DFT results

Fm-3m YSe(100) on P63/mmc Tm(0001), fit 2 was studied in r²SCAN+rVV10, where its separation work equals 1.54 J m⁻², its shortest film–substrate distance equals 2.77 angstrom and its interfacial contact potential equals -0.646 eV.
PrBi2O4I (P4/mmm, no. 123) was studied in r2SCAN, where its stiffness coefficient c11 equals 157 GPa, its stiffness coefficient c12 equals 73.5 GPa, its stiffness coefficient c13 equals 32.0 GPa, its stiffness coefficient c33 equals 78.0 GPa, its stiffness coefficient c44 equals 23.7 GPa and its stiffness coefficient c66 equals 70.5 GPa.
Within r2SCAN, ThFe2Al10 (110) (Cmcm, no. 63) (terminated by half a plane of Al over 3 Al) is found to have a WF of 4.37 eV.
MgTa3Ru4 (Pmmm, no. 47) was studied in r2SCAN, where its EFG V_zz (Mg) equals -0.57 ×10²¹ V/m², its η of the EFG at Mg equals 0.16, its Mg quadrupolar coupling magnitude equals 2.75 MHz and its highest nuclear quadrupole resonance frequency of magnesium equals 0.820 MHz.
CuSn4 (P4/mmm, no. 123) was studied in r2SCAN, where its real dielectric function ε_1(633 nm) equals -32 and its imaginary part of the relative permittivity at 633 nm equals 15.
Ta4ZnGe (P4/mcc, no. 124) was studied in r2SCAN, where its product of resistivity and electron mean free path along the least favourable axis equals 24.9 ×10⁻¹⁶ Ω m².
Within r2SCAN, Cs2UAs2O9 (Pmmn) is found to have an EFG V_zz (U) of 95.0 ×10²¹ V/m² and a η of the EFG at U of 0.08.
Within r2SCAN, UIrGe (Pnma, no. 62) is found to have a stiffness coefficient c11 of 198 GPa, a stiffness coefficient c12 of 91.7 GPa, a stiffness coefficient c13 of 110 GPa, a stiffness coefficient c22 of 249 GPa, a stiffness coefficient c23 of 164 GPa and a stiffness coefficient c33 of 246 GPa.
Y4AuC2S (P-6m2, no. 187) was studied in r2SCAN (remark: metallic, and in good metals electrons carry most of the heat), where its ratio of bulk modulus to shear modulus equals 1.90, its P-wave velocity V_P equals 5.23 km s⁻¹, its transverse sound velocity equals 2.91 km s⁻¹, its Debye-averaged speed of sound equals 3.24 km s⁻¹, its Debye temperature (Θ_D) equals 356 K and its amorphous limit of the lattice thermal conductivity equals 0.84 W/m-K.
Li3In (Fm-3m, no. 225) (P = 3 GPa) was studied in PBEsol, where its wavenumber of the lowest-lying optical phonon at the Brillouin zone centre (negative if imaginary) equals 233.7 1/cm.
Within r2SCAN, Ta6MoFe (I4/mmm, no. 139) is found to have a shortest Ta–Fe bond length of 2.74 angstrom, a shortest Ta–Mo bond length of 2.74 angstrom and a nearest-neighbour Ta–Ta distance of 2.85 angstrom.
Within PBEsol, V4WRu (Cmmm, no. 65) (under biaxial strain of -2% in the (001) plane) is found to have a calculated bandgap energy of 0.00 eV.
Within r2SCAN, HfPd2Al5 (I4/mmm, no. 139) is found to have a DOS at E_F with SOC of 0.19 per eV per atom.
Within r²SCAN+rVV10, SrSnSb2 (I4/mcm, no. 140) is found to have a product of resistivity and electron mean free path along the least favourable axis of 100 ×10⁻¹⁶ Ω m².
Within r²SCAN+rVV10, PrTbH2Br4 (P-6m2, no. 187) (remark: 4f levels left out) is found to have a convex hull distance ΔE_hull of 10 meV atom⁻¹ and a density of 5.53 g/cm^3.
ottemannite tin sesquisulfide was studied in r²SCAN+rVV10, where its volume equals 23.8 Å³/atom. When Sn2S3 (Pnma) is measured, the volume is 23.28 Å³/atom (diffraction).